Simulation summary

## delafossite copper scandium oxide (R3̄m)
r2SCAN+rVV10 results
E_f: -2.6 eV/atom

## B1 zinc oxide, at 12 GPa
DFT (LDA) results
remark: without LO-TO splitting
ω_max(Γ): 303 1/cm
expt.: ZnO (P63mc): highest zone-centre phonon = 552 cm⁻¹ (the silent B1 mode, at 10 K, by inelastic neutron scattering, on a single crystal)

## thallium tetrafluoroaluminate (Cmcm)
DFT-HSE06 results
ε(0): 10

## NbCrSi (P-62m)
DFT-r2SCAN results
compression modulus: 174 GPa

## FeCu₃Sb₂ (I4̄2d)
DFT-r2SCAN results
largest atom-resolved magnetic moment: 3.03 Bohr magnetons
saturation magnetization: 0.00 T
Fermi-level spin polarization magnitude: 0.0 %
magnetic energy difference ΔE = E_other − EFM (lowest-energy other order): -201 meV per magnetic atom

## TmFe₄Ge₂ (P4₂/mnm)
DFT-r2SCAN results
D_calc: 8.55 g cm⁻³
signed distance to the hull of all other phases (positive above): 61 meV atom⁻¹
DOS at EF: 0.49 per eV per atom

## NbZnAl2 (I4/mmm)
r2SCAN with the coupling to phonons results
electronic heat capacity coefficient γel (r2SCAN functional): 2.59 mJ/(mol K²)

## IrCuAl (P3m1)
DFT-PBEsol results
direction-averaged ρλ: 10.26 10⁻¹⁶ Ω m²
basal-plane ρλ: 9.568 10⁻¹⁶ Ω m²
ρλ along the c-axis: 12.01 10⁻¹⁶ Ω m²
Poisson's ratio (Hill): 0.314
longitudinal wave speed cL in a polycrystal: 5.125 km/s
S-wave velocity of the polycrystalline material: 2.669 km/s

## TaSi₃C₄ (P3m1)
PET-OMAD-S (machine-learned potential) results
wavenumber of the lowest-lying optical phonon at the Brillouin zone centre (negative if imaginary): 80.41 1/cm

## Ni₈FeS₈ (Fm3̄m)
DFT-r2SCAN results
largest atom-resolved magnetic moment: 3.01 Bohr magnetons
saturation magnetization: 0.00 T
Fermi-level spin polarization magnitude: 0.0 %
magnetic energy difference ΔE = E_other − EFM (lowest-energy other order): -27 meV per magnetic atom

## TaPt₂ (Immm)
DFT-r2SCAN results
magnetic moment: 0.0 μ_B/atom

## K₄Fe₃Cl₁₂ (I4/m)
r2SCAN+U+rVV10 results
D_calc: 2.65 g cm⁻³